First-principles data

With BEEF-vdW, we obtain for Hg4Se3Te in Cm a cell volume per atom of 33.5 Å³/atom.
Calculations on monoclinic TeAsBr in C2/m with PET-OMat-S+D3(BJ) (machine-learned potential) yield a cell volume per atom of 28.1 Å³/atom.
Calculations on tetragonal Zr$_2$WRh in P4/mmm with PBEsol yield a cell volume per atom of 17.7 Å³/atom.
Calculations on orthorhombic La$_3$Cu$_2$Zn$_2$Si$_4$ in Immm with r²SCAN yield a cell volume per atom of 20.0 Å³/atom.
Experiment gives PbTeO3 (C2/c) a volume of 17.79 Å³/atom (diffraction). Calculations on tetragonal lead(II) tellurite in P4$_1$ with r²SCAN yield a cell volume per atom of 17.3 Å³/atom.
With PBEsol, we obtain for hexagonal Sc$_7$Ti in P$\bar{6}$m2 a cell volume per atom of 22.6 Å³/atom.
With r²SCAN, we obtain for ScGaAl2O6 in R3 a cell volume per atom of 9.5 Å³/atom.
As measured, unstrained WS2 (P63/mmc) has a volume of 17.68 Å³/atom (diffraction). Calculations on 2H-WS2 in P63/mmc (-0.75% biaxial strain in the (0001) plane) with r²SCAN+rVV10 yield a cell volume per atom of 17.8 Å³/atom.
Calculations on monoclinic Li$_3$DyEr$_2$Te$_6$ in C2/m with r²SCAN+rVV10 yield a cell volume per atom of 27.9 Å³/atom.
Calculations on rhombohedral Li$_3$Sc$_5$Te$_8$ in R$\bar{3}$m with r²SCAN+rVV10 yield a cell volume per atom of 25.4 Å³/atom.
Calculations on monoclinic La$_2$IBr$_5$ in Pm with r²SCAN+rVV10 yield a cell volume per atom of 32.3 Å³/atom.
With r²SCAN, we obtain for orthorhombic Au$_3$GeBi$_2$ in Imm2 a cell volume per atom of 22.7 Å³/atom.
With PET-OMAD-S (machine-learned potential), we obtain for tetragonal gallium orthovanadate in I$\bar{4}$ a cell volume per atom of 20.4 Å³/atom.
Calculations on rhombohedral NiHgF$_6$ in R$\bar{3}$ with PET-OMat-S (machine-learned potential) yield a cell volume per atom of 13.6 Å³/atom.
Calculations on orthorhombic CsRbLi$_2$Br$_4$ in Amm2 with PBEsol yield a cell volume per atom of 32.0 Å³/atom.
With r²SCAN, we obtain for orthorhombic Zn$_3$ScS$_4$ in Cmmm a cell volume per atom of 17.0 Å³/atom.
With r²SCAN, we obtain for orthorhombic YGa$_4$ in Pnma (non-spin-polarized) a cell volume per atom of 21.0 Å³/atom.
Calculations on trigonal CeNiUO$_6$ in P$\bar{3}$1c with r²SCAN+U yield a cell volume per atom of 13.5 Å³/atom.
Calculations on cubic Hg$_4$TeS$_3$ in P$\bar{4}$3m with Stillinger-Weber (force field) yield a cell volume per atom of 27.1 Å³/atom.
With HSE06, we obtain for orthorhombic PbCd$_2$HgSe$_4$ in Ama2 a cell volume per atom of 31.7 Å³/atom.
With r²SCAN, we obtain for Ti6Rh2Al in C2/m a cell volume per atom of 15.7 Å³/atom.
Calculations on RuAgP in F-43m with PBEsol yield a cell volume per atom of 15.1 Å³/atom.
Calculations on HfSnS2 in R-3m with HSE06 yield a cell volume per atom of 23.7 Å³/atom.
When InN (P63mc) is measured, the volume is 15.39 Å³/atom (diffraction). Calculations on wurtzite indium mononitride with r²SCAN yield a cell volume per atom of 15.7 Å³/atom.
With r²SCAN, we obtain for monoclinic Hf$_2$ZrCN$_2$ in C2/c a cell volume per atom of 12.1 Å³/atom.
Experimentally, Ba2SnSe3F2 (Pnma) has a volume of 25.42 Å³/atom (diffraction). Calculations on orthorhombic Ba$_2$SnSe$_3$F$_2$ in Pnma with r²SCAN yield a cell volume per atom of 25.9 Å³/atom.
Calculations on SnS3 in P-1 with r²SCAN+rVV10 yield a cell volume per atom of 25.2 Å³/atom.
Calculations on PdRuBr6 in C2/m with r²SCAN+rVV10 yield a cell volume per atom of 27.2 Å³/atom.
Calculations on trigonal Fr$_3$Sb$_2$Br$_9$ in P$\bar{3}$m1 with r²SCAN+rVV10 yield a cell volume per atom of 37.4 Å³/atom.
Calculations on trigonal beryllium telluride in P$\bar{3}$m1 with r²SCAN+D3(BJ) yield a cell volume per atom of 23.4 Å³/atom.
Calculations on tetragonal PbEuCu$_2$F$_8$ in I422 with r²SCAN yield a cell volume per atom of 14.2 Å³/atom.
Calculations on CuVO4 in Imma with r²SCAN+rVV10 yield a cell volume per atom of 10.6 Å³/atom.